r2SCAN run on Ga5Ag (#123) finished: theoretical bandgap = 0.00 eV
HSE06 run on BaAl2O7B2 (#155) finished: ε∞ = 2.35, refractive index n = 1.53, refractive index anisotropy (Δn) = 0.075, sub-bandgap reflectance = 0.044, electronic polarizability = 13.2 Å³ per formula unit [measured: electronic permittivity 2.46 (in the basal plane, square of the refractive index at the longest measured wavelength)]